When Bi2In6SbTe2Se (space group Cm) is calculated with DFT-LDA, the density of states within about 0.4 eV of the Fermi energy is 0.418 states/eV per atom.
When CoCN2 (space group P6_3/mmc) is calculated with BEEF-vdW, the density of states within about 0.4 eV of the Fermi energy is 0.386 states/eV per atom.
When palladium at the rhodium position in Ni2RhNb (space group Pmmn) (substituted fraction x = 1/8) is calculated with mBEEF, the density of states within about 0.4 eV of the Fermi energy is 0.644 states/eV per atom.
We ran PBEsol+SOC on NbVO4 (space group Cmm2) and found that its density of states within about 0.4 eV of the Fermi energy is 0.496 states/eV per atom, its maximum local spin moment is 1.659 Bohr magnetons and its largest magnitude of the atomic orbital moment μ_L is 0.052 Bohr magnetons.
We ran TM on PtY8Ge3Te4 (space group R-3m) and found that its density of states within about 0.4 eV of the Fermi energy is 0.415 states/eV per atom.
We ran DFT (PBEsol) on NbAu3Te4 (space group Ima2) and found that its density of states within about 0.4 eV of the Fermi energy is 0.482 states/eV per atom and its total-energy difference E − E(ordered P-43m) is 160.6 meV per atom.
We ran HSE12s on L12 Pt3Cr and found that its density of states within about 0.4 eV of the Fermi energy is 0.809 states/eV per atom, its spin polarisation of the electronic states near the Fermi level is 50.40 % and its maximum local spin moment is 3.632 Bohr magnetons. Experiment gives it an ordered moment of 2.88 μB (for Cr, polarized neutron diffraction).
We ran DFT (PBEsol) on CoMn2Si3 (space group Cmmm) (uniaxial strain ε = +1.5% along [100]) and found that its density of states within about 0.4 eV of the Fermi energy is 0.680 states/eV per atom, its maximum local spin moment is 1.610 Bohr magnetons and its σ (uniaxial, tension positive) is 3.825 GPa.
We ran DFT (PBEsol) on Ca4Ir2RhPtN4 (space group Fmmm) and found that its density of states within about 0.4 eV of the Fermi energy is 0.372 states/eV per atom.
When a neutral zinc-on-rhodium antisite in ZnRh3Ca2 (space group R-3m) (simulation box of 24 atoms) is calculated with DFT (PBEsol), the density of states within about 0.4 eV of the Fermi energy is 0.742 states/eV per atom.
When a neutral Cu-on-Al antisite (next to 4 Al and 8 Cu) in Cu7GaAl4 (space group P-1) (24-atom cell) is calculated with r2SCAN meta-GGA, the density of states within about 0.4 eV of the Fermi energy is 0.223 states/eV per atom.
When ordered SnTaS0.5Se3.5 (space group P3m1) (+1.6% biaxial strain in (0001), no Poisson relaxation) is calculated with HSE06+D3(BJ), the density of states within about 0.4 eV of the Fermi energy is 0.279 states/eV per atom.
When Cu3PdMg2 (space group R-3m) is calculated with DFT-LDA, the density of states within about 0.4 eV of the Fermi energy is 0.330 states/eV per atom.
When a neutral copper vacancy defect (next to 4 Cu and 8 Ti) in Cu4AgTi3 (space group Pmm2) (simulation box of 32 atoms) is calculated with r2SCAN meta-GGA, the density of states within about 0.4 eV of the Fermi energy is 0.783 states/eV per atom.
We ran r²SCAN+D3(BJ) on PtSn2NbS8 (space group P2/m) and found that its density of states within about 0.4 eV of the Fermi energy is 0.274 states/eV per atom.
We ran BEEF-vdW on Y3HfAl8 (space group P3m1) (on the lattice of Sc3HfAl8) and found that its density of states within about 0.4 eV of the Fermi energy is 0.491 states/eV per atom.